GdAlO$_3$(001) on Gd$_2$O$_3$(110); r2SCAN+rVV10 with HSE06 band edges (remark: 4f levels left out); valence offset (film less substrate): -0.136 eV; conduction offset (film less substrate): 1.31 eV
black dioptase (CuSiO$_3$); HSE06 hybrid DFT; calculated band gap: 4.3 eV; vs experiment: band gap 3.52 eV (dehydrated dioptase, powder, 300 K, UV-VIS reflectance)
YCo2As2 (P4/nmm); r2SCAN meta-GGA; states at the Fermi level: 0.46 per eV per atom
Ba$_3$Sr$_2$CaTe$_6$ (C2/m); r2SCAN+rVV10; energy above hull: 17 meV/atom; cohesive energy: 4.36 eV/atom; density: 4.92 g/cm³; formation energy with spin-orbit coupling: -2.034 eV/atom
Ba$_2$YS$_3$ (P-3m1); r2SCAN+rVV10; resistivity times mean free path along worst axis: 78.5 ×10⁻¹⁶ Ω m²
VReSe$_3$Te (Pm); PBEsol+DMFT; largest lasting moment of a d shell in the paramagnet: 0.146 μB; largest instantaneous moment of a d shell: 1.796 μB; mass enhancement of the quasiparticles: 1.121
TiCo2Al3 (P4/mmm); rSCAN; density of states within about 0.2 eV of the Fermi level: 0.481 states/eV per atom
CoInO$_3$ (Pnma); HSE06 hybrid DFT; calculated band gap: 3.0 eV
AgSbTeSe (P4/mmm); HSE06 hybrid DFT; calculated band gap: 0.0 eV
PbCuCo$_2$F$_8$ (Cmmm); r2SCAN+U; energy above hull: 85 meV/atom; density: 5.48 g/cm³; formation energy with spin-orbit coupling: -2.176 eV/atom
Cu$_2$ZnSiTeS$_3$ (Cm), F$_{S}$ center, site 2a at 0.86 0 0.71, in the growth that favours it most; r2SCAN with HSE06 band edges; formation energy with Fermi level in mid gap: 1.62 eV
FeZrTaO6 (P42nm); r2SCAN+U; Curie Weiss temperature: -24 K
LiIrGa$_2$ (Fm-3m); r2SCAN meta-GGA; plasma frequency: 7.59 eV; rms Fermi velocity: 9.19 ×10⁵ m/s; resistivity times mean free path: 8.23 ×10⁻¹⁶ Ω m²
RbClO$_3$ (R3m); r2SCAN meta-GGA; highest phonon frequency: 1021 cm-1; highest longitudinal phonon frequency at gamma: 1021 cm-1; mean phonon frequency: 356 cm-1; Debye temperature of the mean phonon frequency: 684 K; widest phonon gap: 325 cm-1; zero point energy: 66.3 meV/atom
1L-SnS$_2$ contacted by Mo(110); r2SCAN+rVV10 (remark: the sheet didn't stay whole); unrelaxed work of separation: 7.712 J/m²; spacing: 1.686 Å; work function of the contact: 4.574 eV; change of vacuum level on adding the sheet: 1.341 eV
NbAu$_5$ (Cmmm); DFT (PBEsol); volume: 17 Å³/atom
GeO2 (Pbca); r2SCAN meta-GGA; volume: 10 Å³/atom; vs experiment: GeO2 (P42/mnm): volume 9.20 Å³/atom (diffraction)
LaMgCuGe$_2$ (I-4m2); r2SCAN meta-GGA; field gradient Vzz (Ge): 10.9 ×10²¹ V/m²; field gradient's asymmetry (Ge): 0.69; quadrupole coupling size (Ge): 51.6 MHz; highest NQR line (Ge): 8.26 MHz
MgCr$_2$Te$_4$ (Fd-3m); r2SCAN+rVV10; net magnetic moment: 0.9 μB/atom
SiO2 (Pnma); r2SCAN meta-GGA; lowest optical phonon at the zone centre (negative if imaginary): 99.75 cm⁻¹; mean electronic relative permittivity: 3.087; long-wavelength refractive index (mean over directions): 1.757; vs experiment: SiO2 (amorphous): electronic permittivity 2.25; SiO2 (phase not stated): refractive index 1.54 (powder, filler pigment)
ilmenite-type TlSbO3 (R-3); r2SCAN+rVV10; volume: 17 Å³/atom; vs experiment: TlSbO3 (P6322): volume 17.40 Å³/atom (diffraction)
Cd4TeSeS2 (I-42m), Se vacancy; HSE06 hybrid DFT (remark: further charges may be stable); transition level above valence band (+2/0): 1.03 eV; transition level below conduction band (+2/0): 0.57 eV
Zr2V4Si3C3 (C2/c); r2SCAN meta-GGA; electrons per atom (filled shells, Zr 4d): 3.1; band centre from the Fermi level (filled shells, Zr 4d): -3.21 eV; electrons per atom (filled shells, V 3d): 3.9; band centre from the Fermi level (filled shells, V 3d): -2.73 eV; electrons per atom (filled shells, Si 3p): 2.9; electrons per atom (filled shells, C 2p): 3.2
AgCr$_5$S$_8$ (Cm); r2SCAN meta-GGA (remark: the magnetic order is undecided); net magnetic moment: 1.1 μB/atom